Experimentally, CeCu2In (Fm-3m) has a Sommerfeld coefficient of 1200 mJ/(mol K²). With r²SCAN, we obtain for Heusler CeCu₂In an E_hull of 32 meV per atom, a cohesive energy of the solid of 3.83 eV/atom, a total DOS at the Fermi energy of 0.82 per eV per atom, a band value of the electronic specific heat coefficient of 7.72 mJ/(mol K²) and a D_calc of 8.28 g/cm3. With r²SCAN, we obtain for Ba4Cu2Si21 (space group Ama2) an E_hull of 0.0 meV per atom, a cohesive energy of the solid of 4.46 eV/atom, a total DOS at the Fermi energy of 0.17 per eV per atom, a band value of the electronic specific heat coefficient of 10.8 mJ/(mol K²) and a D_calc of 3.80 g/cm3. When NbSe2 (P-6m2) is measured, the band gap is 0 eV (a metal, no gap). When NbSe2 (P63/mmc) is measured, the Sommerfeld coefficient is 19.08 mJ/(mol K²) (from 0.6 to 10 K, by relaxation calorimetry, on a single crystal). Calculations on 4H-NbSe2 (space group P-6m2) with r2SCAN+DMFT at 600 K with a fixed double counting, paramagnetic yield a DMFT bandgap E_g in the PM phase of 0.0 eV, a DMFT mass renormalization of 1.22, a Sommerfeld parameter γ per f.u. in dynamical mean-field theory (DMFT) of 8.4 mJ/(mol K²), a largest equal-time local moment along one axis in DMFT of 1.69 μ_B and a max. long-lived local moment m_z (DMFT, PM phase) of 0.30 μ_B. In experiments on unstrained NbC (Fm-3m), the Sommerfeld coefficient is 2.6 mJ/(mol K²) (low-temperature specific heat). Calculations on rock-salt niobium carbide (NbC) (+2% biaxial strain in the (110) plane, other dimensions held) with PBEsol+DMFT yield a γ_el of 1.934 mJ/(mol K²). With r²SCAN, we obtain for HfZr3N (space group Pm-3m) a min. optical phonon freq. at Γ (imag. as negative) of 136.7 cm^-1, an average linear thermal expansion coefficient at 300 K of 5.952 ppm/K, a Grüneisen parameter at 300 K of 1.257, a C_p(300 K) of 115.40 J/(mol K) and an absolute entropy at 298.15 K of 156.95 J/(mol K). Calculations on Mg2ZrIr3 (space group Cmmm) with r²SCAN yield an E_hull of 0.0 meV per atom, a cohesive energy of the solid of 5.78 eV/atom, a total DOS at the Fermi energy of 0.25 per eV per atom, a band value of the electronic specific heat coefficient of 3.60 mJ/(mol K²), a D_calc of 12.59 g/cm3 and a formation energy with SOC of -0.673 eV/atom. Calculations on Cs₂Cu₃Au₃S₄ (space group P3̄m1) with r2SCAN+rVV10, harmonic yield an upper bound over lower bound of the lowest forbidden phonon frequency range (DFT-r2SCAN, 1 if there is none) of 2.08, a zero-point vibrational energy (ZPVE) from the r2SCAN meta-GGA of 28.5 meV per atom and a harmonic vibrational entropy at 298 K from r2SCAN of 510 J/(mol K). Calculations on Nb₇WCo₁₆ (space group P4̄3m) with PBEsol+DMFT yield a γ_el of 114.22 mJ/(mol K²). In the lab, MnSi (P213) shows a Sommerfeld coefficient of 36.4 mJ/(mol K²) (heat capacity). Calculations on B20 manganese monosilicide (MnSi) with PBEsol+DMFT yield a γ_el of 11.148 mJ/(mol K²). Calculations on CuBe₂BS₄ (space group I4̄2m) with r2SCAN, harmonic yield an upper bound over lower bound of the lowest forbidden phonon frequency range (DFT-r2SCAN, 1 if there is none) of 1.09, a zero-point vibrational energy (ZPVE) from the r2SCAN meta-GGA of 69.8 meV per atom and a harmonic vibrational entropy at 298 K from r2SCAN of 139.2 J/(mol K). Calculations on Ta₂Ir₃Co₃ (space group Pm) with PBEsol+DMFT yield a γ_el of 15.352 mJ/(mol K²). In the lab, SrIr2 (Fd-3m) shows a Sommerfeld coefficient of 15.51 mJ/(mol K²) (by heat capacity, on a polycrystal). With r²SCAN, we obtain for SrIr₂ (space group P6₃/mmc) an E_hull of 56 meV per atom, a cohesive energy of the solid of 5.67 eV/atom, a total DOS at the Fermi energy of 0.74 per eV per atom, a band value of the electronic specific heat coefficient of 5.25 mJ/(mol K²), a D_calc of 13.79 g/cm3 and a formation energy with SOC of -0.327 eV/atom. With a learned potential, harmonic, at constant volume, without any electrons' part, on a structure that the potential relaxed and DFT didn't, we obtain for Ba₂Zn₆Ge₃ (space group P6̄2m) a harmonic heat capacity at 298 K by a learned potential of 265 J/(mol K). Calculations on MgPdIn₄ (space group I4/mcm) with r²SCAN yield an E_hull of 0.0 meV per atom, a cohesive energy of the solid of 2.87 eV/atom, a total DOS at the Fermi energy of 0.40 per eV per atom, a band value of the electronic specific heat coefficient of 5.70 mJ/(mol K²) and a D_calc of 7.34 g/cm3. With r²SCAN, we obtain for Zr₃Pd₂PtIn₃ (space group P6̄2m) an E_hull of 40 meV per atom, a cohesive energy of the solid of 4.97 eV/atom, a total DOS at the Fermi energy of 0.32 per eV per atom, a band value of the electronic specific heat coefficient of 6.84 mJ/(mol K²), a D_calc of 9.68 g/cm3 and a formation energy with SOC of -0.731 eV/atom. Calculations on Sc₄Ru₃Rh (space group Fmmm) with PBEsol+DMFT yield a γ_el of 10.968 mJ/(mol K²). With r²SCAN, we obtain for NiRh₄Ir₇ (space group P1̄) an E_hull of 51 meV per atom, a cohesive energy of the solid of 6.33 eV/atom, a total DOS at the Fermi energy of 1.15 per eV per atom, a band value of the electronic specific heat coefficient of 32.4 mJ/(mol K²), a D_calc of 18.18 g/cm3 and a formation energy with SOC of 0.011 eV/atom. Calculations on Y2Ir3Si4 (space group Cmce) with r²SCAN yield an E_hull of 115 meV per atom, a cohesive energy of the solid of 6.36 eV/atom, a total DOS at the Fermi energy of 0.39 per eV per atom, a band value of the electronic specific heat coefficient of 8.37 mJ/(mol K²), a D_calc of 9.84 g/cm3 and a formation energy with SOC of -0.987 eV/atom. Calculations on Co-doped AuSn (Co on 1/10 Au sites) with r²SCAN yield a relative formation volume ΔV_f/V_elements of 0.466 %, a formation enthalpy of -0.164 eV/atom and a signed distance to the convex hull of competing phases (negative if stable) of 0.016 eV/atom. Calculations on Sc3Zr3In2 (space group Pmmm) with r²SCAN yield an E_hull of 44 meV per atom, a cohesive energy of the solid of 4.54 eV/atom, a total DOS at the Fermi energy of 0.72 per eV per atom, a band value of the electronic specific heat coefficient of 13.52 mJ/(mol K²) and a D_calc of 5.84 g/cm3. Calculations on Ca₂MgZn₉ (space group R3̄m) with r²SCAN yield an E_hull of 104 meV per atom, a cohesive energy of the solid of 1.76 eV/atom, a total DOS at the Fermi energy of 0.38 per eV per atom, a band value of the electronic specific heat coefficient of 10.7 mJ/(mol K²) and a D_calc of 5.41 g/cm3. Calculations on the LaCo₂P₂(100) surface (space group P4/nmm) (4.0 Å film) with PBEsol+DMFT yield a γ_el of 19.170 mJ/(mol K²). Calculations on Sr₂Pd₄Zn₃Ge (space group P4̄m2) with r²SCAN yield an E_hull of 72 meV per atom, a cohesive energy of the solid of 3.44 eV/atom, a total DOS at the Fermi energy of 0.50 per eV per atom, a band value of the electronic specific heat coefficient of 11.7 mJ/(mol K²) and a D_calc of 7.33 g/cm3. Calculations on NiRhP (space group P-62m) with r²SCAN yield an E_hull of 71 meV per atom, a cohesive energy of the solid of 5.13 eV/atom, a total DOS at the Fermi energy of 0.42 per eV per atom, a band value of the electronic specific heat coefficient of 2.97 mJ/(mol K²) and a D_calc of 9.01 g/cm3.